At the PET-OMAD-S (machine-learned potential) level, lonsdaleite germanium (Ge) (2H diamond input geometry) shows a lowest zone-center optical phonon frequency (negative if imaginary) of 59.31 cm^-1, an average linear CTE at room temperature of 12.86 10⁻⁶/K, an α<sub>⊥c</sub>(300 K) of 16.43 10⁻⁶/K, a linear thermal expansion coefficient parallel to the c axis at room temperature of 5.709 10⁻⁶/K, a macroscopic Grüneisen parameter at room temperature of 1.377 and a constant-pressure heat capacity at room temperature of 23.57 J/(mol K). When Ge (Fd-3m) is measured, the Grüneisen parameter is 0.72 (298 K). When Ge (cubic, Fd-3m) is measured, the linear thermal expansion coefficient is 6.1 10⁻⁶/K. When Ge (diamond, Fd-3m) is measured, the linear thermal expansion coefficient is 5.9 10⁻⁶/K (300 K), the linear thermal expansion coefficient is 6 10⁻⁶/K (298 K) and the heat capacity is 22.5 J/(mol K) (300 K).
According to DFT (PBEsol), CaF2 [Fm-3m] has a lowest zone-center optical phonon frequency (negative if imaginary) of 250.2 cm^-1, an average linear CTE at room temperature of 19.01 10⁻⁶/K, a macroscopic Grüneisen parameter at room temperature of 1.809, a constant-pressure heat capacity at room temperature of 67.77 J/(mol K) and a 298.15 K entropy of 69.63 J/(mol K). Experimentally, CaF2 (Fm-3m) has a linear thermal expansion coefficient of 18.9 10⁻⁶/K (Kodak Irtran 3), a Grüneisen parameter of 1.89 (high-temperature value, thermal expansion), a heat capacity of 68.7 J/(mol K) (300 K) and a standard entropy of 68.5 J/(mol K) (298 K).
At the DFT (PBEsol) level, Li<sub>2</sub>PdGa [F-43m] shows a lowest zone-center optical phonon frequency (negative if imaginary) of 159.3 cm^-1, an average linear CTE at room temperature of 18.20 10⁻⁶/K, a macroscopic Grüneisen parameter at room temperature of 1.555, a constant-pressure heat capacity at room temperature of 90.68 J/(mol K) and a 298.15 K entropy of 111.96 J/(mol K).
According to DFT (PBEsol), sodium arsenide (Na3As) [P6<sub>3</sub>/mmc] has a lowest zone-center optical phonon frequency (negative if imaginary) of 57.75 cm^-1, an average linear CTE at room temperature of 29.46 10⁻⁶/K, an α<sub>⊥c</sub>(300 K) of 35.28 10⁻⁶/K, a linear thermal expansion coefficient parallel to the c axis at room temperature of 17.83 10⁻⁶/K, a macroscopic Grüneisen parameter at room temperature of 1.301 and a constant-pressure heat capacity at room temperature of 99.32 J/(mol K). When it is measured, the heat capacity is 97.769 J/(mol K) (single crystal, 298.15 K).
According to DFT (PBEsol), AlB2-type TaB2 [P6/mmm] has a lowest zone-center optical phonon frequency (negative if imaginary) of 413.0 cm^-1, an average linear CTE at room temperature of 6.170 10⁻⁶/K, an α<sub>⊥c</sub>(300 K) of 3.264 10⁻⁶/K, a linear thermal expansion coefficient parallel to the c axis at room temperature of 11.98 10⁻⁶/K, a macroscopic Grüneisen parameter at room temperature of 1.933 and a constant-pressure heat capacity at room temperature of 50.49 J/(mol K). Measurements on TaB2 (P6/mmm) find a linear thermal expansion coefficient of 8.2 10⁻⁶/K (300 to 1300 K), a linear thermal expansion coefficient of 5.85 10⁻⁶/K (polycrystal, in the basal plane, 298 to 1023 K, high-temperature X-ray diffraction), a linear thermal expansion coefficient of 7.14 10⁻⁶/K (along c, 300 to 1000 K, X-ray diffraction) and a heat capacity of 48.12 J/(mol K) (298.15 K).
According to DFT (PBEsol), ε-iron monosilicide (FeSi) (at a pressure of 12 GPa) has a lowest zone-center optical phonon frequency (negative if imaginary) of 223.8 cm^-1, an average linear CTE at room temperature of 5.577 10⁻⁶/K, a macroscopic Grüneisen parameter at room temperature of 1.525, a constant-pressure heat capacity at room temperature of 40.30 J/(mol K) and a 298.15 K entropy of 33.96 J/(mol K). In the lab, FeSi (P213) at ambient pressure shows a linear thermal expansion coefficient of 13 10⁻⁶/K (298 K), a heat capacity of 49.8 J/(mol K) (298 K) and a standard entropy of 11 cal/(mol K) (298 K).
According to DFT (PBEsol), TiWN<sub>2</sub> [P-6m2] has a lowest zone-center optical phonon frequency (negative if imaginary) of 227.3 cm^-1, an average linear CTE at room temperature of 4.392 10⁻⁶/K, an α<sub>⊥c</sub>(300 K) of 4.698 10⁻⁶/K, a linear thermal expansion coefficient parallel to the c axis at room temperature of 3.781 10⁻⁶/K, a macroscopic Grüneisen parameter at room temperature of 1.473 and a constant-pressure heat capacity at room temperature of 72.16 J/(mol K).
According to DFT (PBEsol), RbTlO2 [R-3m] has a lowest zone-center optical phonon frequency (negative if imaginary) of 71.31 cm^-1, an average linear CTE at room temperature of 15.46 10⁻⁶/K, an α<sub>⊥c</sub>(300 K) of 13.73 10⁻⁶/K, a linear thermal expansion coefficient parallel to the c axis at room temperature of 18.93 10⁻⁶/K, a macroscopic Grüneisen parameter at room temperature of 1.662 and a constant-pressure heat capacity at room temperature of 92.00 J/(mol K).
According to DFT (PBEsol), A15 Ta<sub>3</sub>Au has a lowest zone-center optical phonon frequency (negative if imaginary) of 78.06 cm^-1, an average linear CTE at room temperature of 7.294 10⁻⁶/K, a macroscopic Grüneisen parameter at room temperature of 2.007, a constant-pressure heat capacity at room temperature of 101.68 J/(mol K) and a 298.15 K entropy of 169.24 J/(mol K).
At the DFT (PBEsol) level, alpha-germanium telluride (GeTe) (at a pressure of 3 GPa) shows a lowest zone-center optical phonon frequency (negative if imaginary) of 65.64 cm^-1, an average linear CTE at room temperature of 11.13 10⁻⁶/K, an α<sub>⊥c</sub>(300 K) of 13.91 10⁻⁶/K, a linear thermal expansion coefficient parallel to the c axis at room temperature of 5.587 10⁻⁶/K, a macroscopic Grüneisen parameter at room temperature of 1.220 and a constant-pressure heat capacity at room temperature of 49.22 J/(mol K). In the lab, GeTe (R3m) at ambient pressure shows a linear thermal expansion coefficient of 23 10⁻⁶/K (298 K) and a heat capacity of 52 J/(mol K).
According to DFT (PBEsol), AuPd<sub>2</sub>In [P-3m1] has a lowest zone-center optical phonon frequency (negative if imaginary) of 68.00 cm^-1, an average linear CTE at room temperature of 15.95 10⁻⁶/K, an α<sub>⊥c</sub>(300 K) of 24.33 10⁻⁶/K, a linear thermal expansion coefficient parallel to the c axis at room temperature of -0.800 10⁻⁶/K, a macroscopic Grüneisen parameter at room temperature of 2.696 and a constant-pressure heat capacity at room temperature of 101.84 J/(mol K).
At the DFT (PBEsol) level, Ga<sub>2</sub>AlP<sub>2</sub>Sb [P3m1] shows a lowest zone-center optical phonon frequency (negative if imaginary) of 50.62 cm^-1, an average linear CTE at room temperature of 4.391 10⁻⁶/K, an α<sub>⊥c</sub>(300 K) of 4.305 10⁻⁶/K, a linear thermal expansion coefficient parallel to the c axis at room temperature of 4.563 10⁻⁶/K, a macroscopic Grüneisen parameter at room temperature of 0.573 and a constant-pressure heat capacity at room temperature of 134.04 J/(mol K).